r2SCAN+rVV10 gives the stannite-type Cu2CdGeTe4(110)/monoclinic TiS3(001) interface a W_sep of 0.31 J/m², a shortest nearest-neighbour distance across the interface of 2.24 angstrom and a dipole potential step across the interface of -0.17 eV.

r²SCAN gives La2SiO7C in #2 (calculated at 600 K) a 50% thermal conductivity accumulation frequency at 100 nm grain size of 67 cm⁻¹ and a 90% thermal conductivity accumulation frequency at 100 nm grain size of 407 cm⁻¹.

vdW-DF-cx gives Sb2TeSe2 in #166 a volume per atom of 28.2 Å³/atom. As measured, Sb2TeSe2 (R3m) has a volume of 28.79 Å³/atom (diffraction).

r²SCAN gives the (101) surface of Cu2SbTeSe2 in Imm2 a specific surface energy of 0.13 J/m².

WC predicts that chalcostibite CuSbS2 in Pnma (-0.8% biaxial strain in the (001) plane) has a volume per atom of 20.3 Å³/atom. Experimentally, unstrained CuSbS2 (Pnma) has a volume of 20.69 Å³/atom (diffraction).

r²SCAN predicts that Ni6TlInN2 in Fm-3m has a volume per atom of 11.5 Å³/atom.

r²SCAN predicts that Zn2La2SbAsO2 in #99 has a B_0 of 70 GPa.

r²SCAN gives Sn2PtBa in #63 a calculated E_gap with SO coupling of 0.00 eV.

r²SCAN predicts that FeTiScSi2 in #12 has a volume per atom of 15.1 Å³/atom.

r²SCAN predicts that Bi2TaNbO8 in P2 (remark: without LO-TO splitting) has a top zone-centre optical mode of 757 cm⁻¹.

r²SCAN predicts that BaRhAl in Pnma (remark: metallic, and in good metals electrons carry most of the heat) has a B/G of 1.88, a P-wave velocity V_P of 3.04 km/s, a transverse speed of sound of 1.70 km/s, an average elastic wave velocity v_m of 1.89 km/s, a Debye temperature θ_D of 190 K and a κ_ph,min of 0.41 W/(m·K).

r²SCAN predicts that Pt4Pd4V in #139 has an interband part of Im ε(ω) at a photon energy of 3 eV of 13 and an interband part of Im ε(ω) at a photon energy of 5 eV of 4.8.

r²SCAN gives Ac3O4At in #123 a Bader volume averaged over Ac sites of 24.3 Å³, a Bader volume averaged over O sites of 16.1 Å³ and a Bader volume averaged over At sites of 52.6 Å³.

rVV10 predicts that TeCl3 in #8 (at 2 gigapascals) (remark: without LO-TO splitting) has a top zone-centre optical mode of 298 cm⁻¹.

r²SCAN gives Ga2Ni3Ge in #12 a ΔE_f of -0.33 eV per atom.

r2SCAN+rVV10 predicts that C6H5AsN2S2 in #2 has an electron effective mass along a direction 2° from [100] of 1.1 mₑ, an electron effective mass at 4° from the c axis of 5.3 mₑ and a m_e* at 2° from the (010) plane normal of 30 mₑ.

r2SCAN+rVV10 predicts that Zn2TeSe in #122 has a valence-band separation E_v1 − E_v2 of 0.00 eV.

HSE gives the (0 1 0) face of monoclinic gallium(III) sulfide in #9 (terminated by Ga over GaS3, from the bulk band edges) a surface electron affinity of 3.72 eV.

r2SCAN+U and PBEsol+U predicts that NbCo3Ba4O12 in #1 has an ε_∞ of 7.21, an ε_ionic of 16.2, an index of refraction (n) of 2.68, a birefringence Δn of 0.357, a below-gap reflectance of 0.209 and an α_el of 41.5 Å³ per formula unit.

GGA-PBEsol gives Pt2Sn2S7Te in #8 a volume per atom of 22.8 Å³/atom.

HSE gives Al2SbBi in P-4m2 a calculated band gap of 1.18 eV.

r²SCAN predicts that SbB3O6 in #5 has a calculated density of 3.76 g/cm³, a signed distance to the hull of all other phases (positive above) of -26 meV atom⁻¹ and a cohesive energy of 6.10 eV per atom.

r2SCAN+U predicts that VFeO3 in #14 has a B_0 of 164 GPa.

PBEsol+U gives a substitutional Al impurity at the Cu site in PbCuF6 in #2 (1 of 4 replaced) a total spin magnetic moment of the cell of 2 Bohr magnetons and a largest local magnetic moment (spin contribution) of 0.768 Bohr magnetons.

GW (G0W0@r2SCAN) gives SrBa2BN3 in #123 a calculated minimum direct band gap of 2.13 eV, a Z(VBM) of 0.73, a CBM quasiparticle weight Z of 0.81, a calculated E_gap with SO coupling of 1.96 eV and a calculated direct band gap with SOC of 2.10 eV.

r2SCAN+rVV10 gives C10H18O4Pb in #2 an E_hull of 60 meV atom⁻¹, a cohesive energy of 4.48 eV per atom, a calculated density of 2.35 g/cm³ and an E_form (SOC) of -0.419 eV per atom.

GGA-PBEsol predicts that the (1 0 0) face of Au2SmSi2 in #139 (6.4-Å-thick slab) has a specific surface energy of 1.23 J/m².

r2SCAN+rVV10 predicts that the (1 3 1) face of LaBa5S6 in #12 (terminated by S over Ba5LaS4) has a mean of the two principal surface stresses (tension positive) of 0.8 N/m.

r²SCAN predicts that PdRb2Cl2F4 in #139 has an effective mass of holes in the a–b plane of 4.5 mₑ and a hole effective mass along the c axis of 2.6 mₑ.

r2SCAN+U gives PdFeSbO6 in #163 a B/G of 2.01, a P-wave velocity V_P of 6.99 km/s, a transverse speed of sound of 3.82 km/s, an average elastic wave velocity v_m of 4.26 km/s, a Debye temperature θ_D of 573 K and a κ_ph,min of 1.7 W/(m·K).

SevenNet-0 (machine-learned potential) gives CaLa2RhO6 in R-3 a volume per atom of 14.1 Å³/atom.

r²SCAN gives the Ge 3d level in Hf3GeO8 in #121 (reference: germanium, in space group 227) a binding energy relative to the valence band maximum of 28.66 eV, a XPS binding energy shift of -0.70 eV, a core-level shift in the initial-state approximation of -1.68 eV and a core-level shift due to final-state effects of 0.98 eV.